Computed values

[rev-vdW-DF2] BiMgI2 (R-3m), spin polarisation off: calculated least direct gap = 0.52 eV
[PBEsol with the coupling to phonons] BiPtS (P213): Sommerfeld coefficient γ = 5.65 mJ/(mol K²)
[DFT (PBEsol)] β-magnesium silicide, ε = -2.25% along [110], all other strain components zero: energy relative to the unstrained cell = 4.376 meV/atom, uniaxial stress, positive in tension = -2.798 GPa
[r2SCAN+rVV10] NaAuS2 (C2/m): density = 5.32 g/cm³, energy above competing phases = 34 meV/atom, cohesive energy = 3.35 eV/atom
[CHGNet 0.3.0+D3(BJ) (machine-learned potential)] WMoSe4 (C2/m), sheet, 1 layer: cleavage energy = 0.52 J/m2
[PET-MAD-S 1.6 (machine-learned potential)] α-quartz SiO2 (P3121), +1.2% uniaxial strain along [0001]: volume = 12.8 Å³/atom; vs experiment: unstrained SiO2 (P3221): volume 12.55 Å³/atom (diffraction)
[DFT (PBE)] ZnGeTeO6 (P312): calculated band gap = 1.59 eV
[DFT (PBE)] Li2TaC2 (P-3m1): density = 6.93 g/cm³, energy above competing phases = 282 meV/atom, cohesive energy = 5.37 eV/atom, states at Fermi level = 0.45 per eV per atom